rock-salt CaS (Fm-3m): calculated and measured properties

Heat capacity at 300 K. Calculations give 46.8 J/(K mol CaS) with DFT (PBEsol), 46.8 J/(K mol CaS) with PBEsol, quasi-harmonic to first order, at constant pressure, with the electrons' part, if any, 47.18 J/(K mol CaS) with DFT (PBE), 46.78 J/(K mol CaS) with PET-OMAD-S (machine-learned potential), 46.8 J/(K mol CaS) with r2SCAN meta-GGA and 46.4 J/(K mol CaS) with DFT-LDA. In the lab it is 47.4 J/(mol K) (heat capacity, 300 K), 11.32 cal/(mol K) (heat capacity, 295 K), 47.442 J/(mol K) (heat capacity, oldhamite, 298 K) and 47 J/(mol K) (heat capacity, 298 K).

Melting point. Calculations give 2679 K with r2SCAN meta-GGA and 2484 K with DFT (PBEsol). In the lab it is 2525 °C, or 2798 K (cubic) and 2524 °C, or 2797 K (cubic).

Formation energy. Calculations give -2.298 eV/atom with BLYP, -2.294 eV/atom with PBE+D3, -2.302 eV/atom with DFT-LDA, -2.286 eV/atom with OFR2, -2.154 eV/atom with MACE-MPA-0 (a learned potential that was trained on PBE), at its own relaxed structure and not DFT's, -2.215 eV/atom with DFT (PBEsol), -2.465 eV/atom with r2SCAN meta-GGA, -2.302 eV/atom with rVV10, -2.327 eV/atom with HSE06 hybrid DFT, -2.448 eV/atom with LAK, -2.351 eV/atom with PBE0, -2.466 eV/atom with SCAN, -2.171 eV/atom with DFT (PBE) and -2.251 eV/atom with BEEF-vdW. In the lab it is -482 kJ/mol, or -2.5 eV/atom (formation enthalpy, cubic).

Cohesive energy. Calculations give 4.6 eV/atom with RPA, on the r2SCAN structure, 4.65 eV/atom with DFT (PBE), 5.13 eV/atom with r2SCAN+rVV10, 4.6 eV/atom with the RPA on formation and cohesion (on r2SCAN's orbitals), 4.8 eV/atom with diffusion Monte Carlo, on the r2SCAN structure, 4.84 eV/atom with diffusion Monte Carlo on cohesion (with LDA's fixed nodes), 4.91 eV/atom with AFQMC, on the r2SCAN structure, 4.98 eV/atom with r2SCAN meta-GGA and 4.91 eV/atom with AFQMC on cohesion (with the RPA's size correction). Measurements give 4.85 eV per atom (rock-salt).

Thermal expansion at 300 K. Calculations give 13.7 10⁻⁶/K with PBEsol, quasi-harmonic to first order, 13.43 10⁻⁶/K with DFT (PBEsol), 12.4 10⁻⁶/K with DFT-LDA, 13.2 10⁻⁶/K with r2SCAN meta-GGA, 12.2 10⁻⁶/K with PET-OMAD-S (machine-learned potential) and 14.51 10⁻⁶/K with DFT (PBE). Experiment gives 17 10⁻⁶/K (rock salt, 298 K) and 13.4 10⁻⁶/K (295 to 723.15 K, high-temperature X-ray powder diffraction).

Highest zone-center phonon (calculated without LO-TO splitting). Calculations give 230.5 cm⁻¹ with DFT (PBEsol), 203 cm⁻¹ with revPBE, 225 cm⁻¹ with HSE06 hybrid DFT, 226 cm⁻¹ with PBE0, 232 cm⁻¹ with r2SCAN0, 234 cm⁻¹ with vdW-DF-cx, 226 cm⁻¹ with PET-MAD, harmonic, on a structure that the potential relaxed and DFT didn't, 231 cm⁻¹ with r2SCAN-L, 241 cm⁻¹ with revPBE+D3, 237 cm⁻¹ with r2SCAN+D3, 228.7 cm⁻¹ with r2SCAN meta-GGA, 235 cm⁻¹ with OFR2, 242.6 cm⁻¹ with DFT-LDA and 215.4 cm⁻¹ with DFT (PBE). In the lab it is 232 cm⁻¹ (infrared spectroscopy) and 229 cm⁻¹ (single crystal, infrared reflection).

Static dielectric constant. Calculations give 10.5 with r2SCAN+D3, 11.64 with DFT (PBEsol), 10.5 with r2SCAN+rVV10, 10.8 with r2SCAN meta-GGA, 10.93 with revPBE+D3(BJ), 10.6 with r2SCAN+D4, 12.14 with DFT (PBE), 12.8 with revPBE, 11.41 with DFT-LDA, 13 with RPBE, 12.03 with AM05, 10.7 with PBE0, 13.1 with BLYP and 10.7 with HSE06 hybrid DFT. Experiment gives 9.3.

Band gap. Calculations give 3.41 eV with HSE06 hybrid DFT, 2.75 eV with r2SCAN+D3(BJ), 2.48 eV with OFR2, 4.42 eV with GW (G0W0@r2SCAN), 2.02 eV with DFT-LDA, 2.78 eV with r2SCAN+D4, 4.21 eV with an optimally tuned hybrid, 4.45 eV with G0W0@r2SCAN, on the r2SCAN structure, 2.38 eV with DFT (PBE), 4.10 eV with GW (G0W0@PBE), 4.21 eV with GW (G0W0@LDA), 2.81 eV with r2SCAN meta-GGA, 2.16 eV with DFT (PBEsol) and 3.91 eV with GW (G0W0@PBEsol). Experiment gives 4.4 eV (indirect), 4.41 eV and 4.43 eV.

LO phonon. Calculations give 327 cm⁻¹ with RPBE, 328 cm⁻¹ with BLYP, 358 cm⁻¹ with r2SCAN0, 353 cm⁻¹ with DFT-LDA, 351 cm⁻¹ with PBE0, 329 cm⁻¹ with revPBE, 354 cm⁻¹ with r2SCAN+D4, 354 cm⁻¹ with r2SCANh, 344 cm⁻¹ with DFT (PBEsol), 335 cm⁻¹ with DFT (PBE), 350 cm⁻¹ with PBE+D3, 357 cm⁻¹ with revPBE+D3, 349 cm⁻¹ with HSE06 hybrid DFT and 349 cm⁻¹ with r2SCAN meta-GGA. In the lab it is 342 cm⁻¹.

Density. Calculations give 2.66 g/cm³ with HSEsol, 2.59 g/cm³ with HSE06 hybrid DFT, 2.59 g/cm³ with r2SCAN meta-GGA, 2.565 g/cm³ with DFT (PBE), 2.64 g/cm³ with rev-vdW-DF2, 2.62 g/cm³ with r2SCAN+rVV10, 2.72 g/cm³ with HSE06+D3, 2.672 g/cm³ with DFT (PBEsol) and 2.767 g/cm³ with DFT-LDA. In the lab it is 2.58 g/cm³ (oldhamite, 298 K).